r²SCAN run on Sr3CuRhO6 (C2/c) finished: total magnetic moment per atom = 0.00 Bohr magnetons per atom
GGA-PBEsol run on orthorhombic Co3GeSi (Cmcm) finished: unit-cell edge length a = 2.797 Å, b-axis length = 11.62 Å, unit-cell parameter c = 7.209 Å, ρ = 7.865 g/cm³, average distance from each atom to its closest neighbor = 2.295 Å, min. Si–1NN distance = 2.266 Å
rMS-RPBEl run on tetragonal RhNiSi2 (P4mm) finished: mean density of states in a window of roughly ±0.2 eV centred on E_F = 0.331 states/eV per atom, mean Fermi velocity ⟨v_F⟩ = 5.192 10⁵ m/s
HSE run on hexagonal Y3IrNi2Al3 (P-62m), (10-10) face, 12.1 Å thick film finished: theoretical band gap E_g = 0.00 eV
HSE06 + spin-orbit coupling run on monoclinic Mg2HfO4 (C2/m), conduction electrons finished: thermopower S with 1e+18 carriers/cm³ at 300 K = -416 μV K⁻¹, thermopower S with 1e+19 carriers/cm³ at 300 K = -224 μV K⁻¹, thermopower S with 1e+20 carriers/cm³ at 300 K = -76 μV K⁻¹
r²SCAN run on orthorhombic Hf4PdC2 (Cmcm) finished: theoretical band gap E_g = 0.00 eV
HSE06+BSE run on K2TlTaSe4 (I-42m), -2.4% biaxial strain in the (001) plane finished: electron–hole binding energy of the lowest direct excitonic state = 0.433 eV
strained cells' stresses (r²SCAN) run on trigonal LaCuZnP2 (P3m1), temperature: 900, bands: hse06, carriers: electrons, doping: 19 finished: AMSET input longitudinal modulus = 144 GPa
r²SCAN run on tetragonal SrCuS2 (P4/nmm) finished: ω_p = 3.45 eV, rms Fermi velocity ⟨v_F²⟩^(1/2) = 5.48 ×10⁵ m/s, product of electrical resistivity ρ and carrier mean free path λ = 25.2 ×10⁻¹⁶ Ω m², lowest plasma frequency ω_p = 0.91 eV, maximum Drude plasma frequency = 4.18 eV, resistivity scaling figure of merit ρλ for the best axis = 17.8 ×10⁻¹⁶ Ω m²
HSE run on triclinic TlAg2TcBr8 (P-1) finished: theoretical band gap E_g = 0.39 eV
r²SCAN run on Sr3Y4O9 (R32) finished: ρ = 4.91 g/cm³, ΔE vs. competing phases = 80 meV atom⁻¹, crystal binding energy relative to isolated atoms = 6.43 eV atom⁻¹
GGA-PBEsol run on Ca2CuO3 (Immm) finished: mean atomic volume = 12.2 Å³/atom [lab value: volume = 12.56 Å³/atom (diffraction)]
MS2 run on C15 ScIr2, Y substitutional on Sc, substituted fraction x = 1/8 (remark: doubtful: it includes the strain energy of another functional's geometry) finished: substitution energy E_sub = -0.09 eV
r²SCAN run on orthorhombic YScAu6 (Pmm2) finished: ρλ along the worst axis = 20.4 ×10⁻¹⁶ Ω m²
HSE run on rhombohedral Na6HgF12 (R-3) finished: theoretical energy gap for one spin direction = 7.24 eV
r²SCAN run on 6H-zinc(II) selenide (P63mc) finished: ε_∞ = 6.37, ionic part of the relative permittivity = 3.03, refr. index = 2.52, birefringence Δn = 0.005, normal-incidence reflectance below the band gap = 0.187, α_e = 6.97 Å³ per formula unit [lab value: ZnSe (F-43m): refractive index = 2.4 (infrared); ZnSe (phase not stated): electronic permittivity = 5.9 (optical dielectric constant)]
r²SCAN run on hexagonal La3IrIn3Ge2 (P-62m) finished: shortest Ir–In bond length = 2.86 Å, shortest In–Ge bond length = 2.95 Å, shortest La–Ir bond length = 3.05 Å
r²SCAN run on olivine-type Mn2SiS4 (Pnma), at 600 K finished: phonon frequency below which 50% of the heat is carried for a grain size of 100 nm = 52 cm-1, phonon frequency below which 90% of the heat is carried for a grain size of 100 nm = 149 cm-1
r²SCAN+U shifted to the HSE06 gap run on K6CoF8 (R-3m) finished: RI (long-wavelength limit) = 1.40, ε_∞ = 1.95, index of refraction at 589 nm = 1.40, Abbe number V_d = 81, photon energy hν at the 1 per micron onset of direct absorption = 6.44 eV, theoretical E_onset − E_g = 1.83 eV
r²SCAN+rVV10 run on triclinic C17H17N3O2 (P-1) finished: heat of formation = -0.03 eV atom⁻¹
r²SCAN run on triclinic Au4SnSb (P1) finished: ω_p = 5.59 eV, rms Fermi velocity ⟨v_F²⟩^(1/2) = 8.74 ×10⁵ m/s, product of electrical resistivity ρ and carrier mean free path λ = 14.6 ×10⁻¹⁶ Ω m², lowest plasma frequency ω_p = 5.37 eV, maximum Drude plasma frequency = 5.86 eV, resistivity scaling figure of merit ρλ for the best axis = 13.7 ×10⁻¹⁶ Ω m²
r²SCAN run on L12 FeNi3 (Pm-3m) finished: saturation magnetic polarisation J_s = 1.43 T, degree of spin polarisation at the Fermi energy = -58 % [lab value: saturation magnetisation = 1.257 T (Cu3Au type, ordered, approximate)]
r²SCAN run on orthorhombic NbCoSi (Pnma), (001) face, top layer Nb, then Si finished: workfunction = 3.99 eV
r²SCAN + spin-orbit coupling run on KCu3Te2 (C2/m), electrons (remark: The undoped crystal's own electrons and holes change the coefficient by 10 μV/K or more up to 10¹⁸ per cm³ at 900 K, and the second set's often at heavier doping and lower temperature too. Those values hang on the gap, and on giving electrons and holes the same relaxation time. r2SCAN usually makes a gap too narrow. HSE06 gives these bands a gap of 1.28 eV) finished: (S²σ/τ)_max at T = 300 K = 11 ×10¹⁰ W/(m K² s), (S²σ/τ)_max at T = 600 K = 29 ×10¹⁰ W/(m K² s), (S²σ/τ)_max at T = 900 K = 45 ×10¹⁰ W/(m K² s)
r²SCAN+U run on rhombohedral lanthanum orthoferrite (remark: has imaginary modes; without LO-TO splitting) finished: highest phonon wavenumber at q = 0 (without LO–TO splitting) = 684 cm-1 [lab value: LaFeO3 (Pnma): highest zone-centre phonon = 641.9 cm⁻¹ (powder, 80 K, Raman)]
GGA-PBEsol run on trigonal MgLaCu2P2 (P-3m1) finished: C33 = 100.1 GPa, C44 = 29.78 GPa, ν_VRH = 0.301, longitudinal sound velocity v_l (polycrystalline) = 5.119 km/s, S-wave velocity of the polycrystalline material = 2.730 km/s, elastic-constant Debye temperature T_D = 353.0 K
r²SCAN+rVV10 run on monoclinic Pr3SiBr5 (C2/m) (remark: 4f levels left out) finished: theoretical band gap E_g = 1.25 eV
HSE06, with r²SCAN's spin-orbit correction run on tetragonal Mg2SnGeP4 (I-4) finished: theoretical absorber band gap in the cell = 2.26 eV
r²SCAN run on tetragonal Li2Pt2Zn3Al (P-4m2) finished: interband contribution to ε_2 at 0.5 eV = 73, interband contribution to ε_2 at 0.75 eV = 36, interband contribution to ε_2 at 1 eV = 21, interband contribution to ε_2 at 1.25 eV = 15, interband contribution to ε_2 at 1.5 eV = 10, interband contribution to ε_2 at 2 eV = 4.4
r²SCAN+rVV10 shifted to the HSE06 gap run on monoclinic Tl3SmHo2S6 (C2/m) finished: a-axis refractive index at 589 nm = 2.75, index of refraction along b at a wavelength of 589 nm = 2.75, refractive index at 589 nm normal to the ab plane = 2.84
r²SCAN run on Li2SnP2O7 (P-1), 119Sn Mössbauer spectrum finished: Sn isomer shift δ (vs. CaSnO3 or SnO2) = 4.05 mm/s, Mössbauer quadrupole splitting of tin = 1.12 mm/s, zz component of the Sn electric-field-gradient tensor in its principal axis system = -13.1 ×10²¹ V/m², asymmetry parameter η of the Sn EFG tensor = 0.43
optPBE-vdW run on orthorhombic CrHfTaC3 (Imm2) finished: total magnetic moment per atom = 0.33 Bohr magnetons per atom